First-principles data

Ge2HfMo2Ta [P4mm, No. 99] by PBEsol+DMFT -> electronic specific heat coefficient 10.482 mJ/(mol K²)
Ni2B [Fm-3m] by DFT-r2SCAN -> hull distance 38 meV per atom, atomization energy per atom 5.42 eV per atom, DOS(E_F) 0.40 per eV per atom, bare electronic specific heat coefficient γ 2.82 mJ/(mol K²), theoretical density 7.62 g/cm^3 [experiment: Ni2B (I4/mcm): density = 7.9 g/cm³ (298 K)]
AgAuPt2 [C2/m, No. 12] by DFT-r2SCAN -> hull distance 28 meV per atom, atomization energy per atom 4.43 eV per atom, DOS(E_F) 0.44 per eV per atom, bare electronic specific heat coefficient γ 4.12 mJ/(mol K²), theoretical density 17.66 g/cm^3, DFT+SOC formation energy -0.012 eV per atom
GeNiO3 [R-3, No. 148] by r2SCAN+U -> Cv (T = 50 K) 6.5 J/(mol K), Cv (T = 100 K) 28.0 J/(mol K), Cv (T = 200 K) 67.0 J/(mol K), Cv (T = 298 K) 90.0 J/(mol K), Cv (T = 600 K) 114.0 J/(mol K), Cv (T = 1000 K) 120.5 J/(mol K)
GaMgSr2 [P4/mmm, No. 123] by DFT-r2SCAN -> hull distance 70 meV per atom, atomization energy per atom 2.26 eV per atom, DOS(E_F) 0.66 per eV per atom, bare electronic specific heat coefficient γ 6.24 mJ/(mol K²), theoretical density 3.42 g/cm^3
AlCoCuRu [P4mm, No. 99] by PBEsol+DMFT -> electronic specific heat coefficient 19.692 mJ/(mol K²)
FeTa3 [P21/m, No. 11] by DFT-r2SCAN -> hull distance 111 meV per atom, atomization energy per atom 7.08 eV per atom, DOS(E_F) 0.60 per eV per atom, bare electronic specific heat coefficient γ 5.64 mJ/(mol K²), theoretical density 15.14 g/cm^3, DFT+SOC formation energy 0.046 eV per atom
rock-salt AgBr [Fm-3m] by PET-OMAD-S (machine-learned potential) -> average linear CTE at 300 K 27.19 ×10⁻⁶ K⁻¹, Grüneisen γ(300 K) 2.302, Cp (300 K) 52.00 J/(mol K), entropy at 298.15 K 105.78 J/(mol K) [experiment: linear thermal expansion coefficient = 34.1 10⁻⁶/K (295 K, compiled room-temperature measurements), Grüneisen parameter = 2.28 (derived from expansion, compressibility and heat capacity), heat capacity = 52.38 J/(mol K) (298 K), standard entropy = 107.1 J/(mol K) (298.15 K, evaluated compilation)]
rocksalt AsSn [Fm-3m, No. 225] by DFT-r2SCAN -> hull distance 29 meV per atom, atomization energy per atom 3.11 eV per atom, DOS(E_F) 0.31 per eV per atom, bare electronic specific heat coefficient γ 1.44 mJ/(mol K²), theoretical density 6.77 g/cm^3, DFT+SOC formation energy -0.042 eV per atom [experiment: Sommerfeld coefficient = 2.18 mJ/(mol K²)]
Be13Li3Pd2 [P-6m2, No. 187] by r2SCAN, quasi-harmonic to first order, at constant pressure, with the electrons' part, if any -> constant-pressure heat capacity C_p at 300 K computed with the r2SCAN functional 328 J/(mol K)
Hf2ZrGa2 [P4/mbm] by DFT-r2SCAN -> hull distance 38 meV per atom, atomization energy per atom 5.35 eV per atom, DOS(E_F) 0.69 per eV per atom, bare electronic specific heat coefficient γ 8.20 mJ/(mol K²), theoretical density 10.05 g/cm^3, DFT+SOC formation energy -0.531 eV per atom
InPtSn [F-43m, No. 216] by DFT-r2SCAN -> hull distance 0.0 meV per atom, atomization energy per atom 4.34 eV per atom, DOS(E_F) 0.30 per eV per atom, bare electronic specific heat coefficient γ 2.10 mJ/(mol K²), theoretical density 10.72 g/cm^3, DFT+SOC formation energy -0.541 eV per atom
AlLa3S7Zn [P63, No. 173] by DFT-r2SCAN -> Cv (T = 50 K) 77 J/(mol K), Cv (T = 100 K) 167 J/(mol K), Cv (T = 200 K) 246 J/(mol K), Cv (T = 298 K) 272 J/(mol K), Cv (T = 600 K) 292 J/(mol K), Cv (T = 1000 K) 296 J/(mol K)
MgPd2Sb [Fm-3m, No. 225] by PET-OMAD-S (machine-learned potential) -> frequency of the lowest Γ-point optical mode (negative values denote imaginary frequencies) 77.29 cm-1, average linear CTE at 300 K 20.31 ×10⁻⁶ K⁻¹, Grüneisen γ(300 K) 2.951, Cp (300 K) 101.08 J/(mol K), entropy at 298.15 K 168.64 J/(mol K)
HfS6Ti2 [P-31m, No. 162] by r2SCAN+rVV10 -> vibrational contribution to the entropy at 50 K 23.4 J/(mol K), vibrational contribution to the entropy at 100 K 71.1 J/(mol K), vibrational contribution to the entropy at 200 K 171.0 J/(mol K), vibrational contribution to the entropy at 298 K 246.6 J/(mol K), vibrational contribution to the entropy at 600 K 394.2 J/(mol K), vibrational contribution to the entropy at 1000 K 506.7 J/(mol K)
Ag4MnCl7 [P1] by r2SCAN+U -> hull distance 23 meV per atom, DOS(E_F) 0.50 per eV per atom, bare electronic specific heat coefficient γ 14.2 mJ/(mol K²), theoretical density 4.57 g/cm^3
Ag2CuF7Fe [C2/c, No. 15] by r2SCAN+U -> vibrational contribution to the entropy at 50 K 50 J/(mol K), vibrational contribution to the entropy at 100 K 123 J/(mol K), vibrational contribution to the entropy at 200 K 248 J/(mol K), vibrational contribution to the entropy at 298 K 339 J/(mol K), vibrational contribution to the entropy at 600 K 517 J/(mol K), vibrational contribution to the entropy at 1000 K 654 J/(mol K)
CMoNTa [P-3m1, No. 164] by PBEsol+DMFT -> electronic specific heat coefficient 1.928 mJ/(mol K²)
GaMnNbRu [F-43m, No. 216], (001)-plane biaxial strain: -4.5%, cell clamped out of plane by PBEsol+DMFT -> electronic specific heat coefficient 19.028 mJ/(mol K²)
Cd3InLa4 [R-3m, No. 166] by DFT-r2SCAN -> hull distance 5 meV per atom, atomization energy per atom 3.11 eV per atom, DOS(E_F) 0.94 per eV per atom, bare electronic specific heat coefficient γ 17.84 mJ/(mol K²), theoretical density 6.83 g/cm^3
Ba2BiS3 [Immm, No. 71] by r2SCAN+rVV10 -> hull distance 73 meV per atom, atomization energy per atom 4.41 eV per atom, DOS(E_F) 0.09 per eV per atom, bare electronic specific heat coefficient γ 1.26 mJ/(mol K²), theoretical density 5.36 g/cm^3, DFT+SOC formation energy -1.673 eV per atom
Ac3O10Ru2 [C2/m, No. 12] by DFT-r2SCAN -> hull distance 0.0 meV per atom, atomization energy per atom 5.90 eV per atom, DOS(E_F) 0.25 per eV per atom, bare electronic specific heat coefficient γ 8.7 mJ/(mol K²), theoretical density 8.23 g/cm^3, DFT+SOC formation energy -2.455 eV per atom
Ge3Ir6SiY [P-6m2, No. 187] by DFT-r2SCAN -> hull distance 0.0 meV per atom, atomization energy per atom 6.41 eV per atom, DOS(E_F) 0.32 per eV per atom, bare electronic specific heat coefficient γ 8.4 mJ/(mol K²), theoretical density 14.62 g/cm^3, DFT+SOC formation energy -0.635 eV per atom
CSnTi2 MAX phase by PBEsol+DMFT -> electronic specific heat coefficient 5.200 mJ/(mol K²)